Calculated properties

Calculations on C6H12Li2O12S2 in P-1, No. 2 with r2SCAN+rVV10 shifted to the HSE06 gap yield an onset of direct absorption at 1 per μm of 4.37 eV, a computed onset above band gap of 0.07 eV, an onset of direct absorption at 10 per μm of 4.37 eV, a direct absorption at 589 nm of 0.00 per μm and an efficiency of an ideal solar cell 0.5 μm thick by direct absorption of 0.0 %.

With r2SCAN+rVV10, we obtain for VRb3S4 in Pnma, No. 62 an elastic constant (C11) of 38.4 GPa, an elastic constant (C12) of 16.6 GPa, an elastic constant (C13) of 12.6 GPa, an elastic constant (C22) of 29.1 GPa, an elastic constant (C23) of 15.4 GPa and an elastic constant (C33) of 36.5 GPa.

With DFT (r2SCAN), we obtain for the C15 Mo2Zr (100) surface (a half-occupied layer of Mo termination above Zr) a surface energy of 2.81 J/m2.

Calculations on hexagonal NbB2 with B3LYP yield a volume of 9.3 Å³/atom.

Calculations on TiCoSb(110) [F-43m]/Ba2BiSbO6(11-20) [R-3] with r2SCAN+rVV10 yield a work of separation of 2.23 J/m², a shortest distance across of 1.82 Å and an interface dipole of 0.218 eV.

With hybrid DFT (HSE06), we obtain for chalcopyrite InAgSe2 a computed band gap of 0.98 eV. Experimentally, it has a band gap of 1.24 eV (single crystal, 80 K, optical absorption edge).

With DFT (r2SCAN), we obtain for ordered Ba0.5Ca0.5Hf0.5Zr0.5O3 in F-43m, No. 216 a distance to the next valence band of 0.00 eV.

Calculations on HfGe2(021) [Cmcm]/GaAs(110) [F-43m] with r2SCAN+rVV10 (remark: this method failed a lab check: work of separation) yield a work of separation of 0.80 J/m².

Calculations on GaAuCr4C2 in P-6m2, No. 187 with DFT (r2SCAN) yield a states at the Fermi level per eV per atom of its element (Cr 3d) of 0.60, a states at the Fermi level per eV per atom of its element (Au 5d) of 0.15, a states at the Fermi level per eV per atom of its element (Ga 4s) of 0.011, a states at the Fermi level per eV per atom of its element (Ga 4p) of 0.12 and a states at the Fermi level per eV per atom of its element (C 2p) of 0.16.

Calculations on ordered Rb0.5K0.5FeCl4 in C2/m, No. 12 with r2SCAN+U+rVV10 yield an electrons per atom (filled shells, Rb 4p) of 6.0, a band centre from the valence band top (filled shells, Rb 4p) of -8.53 eV, an electrons per atom (filled shells, K 3p) of 6.0, a band centre from the valence band top (filled shells, K 3p) of -11.33 eV, an electrons per atom (filled shells, Fe 3d) of 5.8 and a band centre from the valence band top (filled shells, Fe 3d) of -5.15 eV.

Calculations on O vacancy in MgZn7O8 in Cm (site 2a at 0.28 0 0.67) with DD-RSH-CAM (remark: further charges may be stable) yield a transition level above valence band (+2/0) of 2.95 eV and a transition level below conduction band (+2/0) of 1.42 eV.

Calculations on GaHfCu2 in P63/mmc, No. 194 with DFT (r2SCAN) yield a states at the Fermi level per eV per atom of its element (Cu 3d) of 0.11, a states at the Fermi level per eV per atom of its element (Hf 5d) of 0.78, a states at the Fermi level per eV per atom of its element (Ga 4s) of 0.012 and a states at the Fermi level per eV per atom of its element (Ga 4p) of 0.37.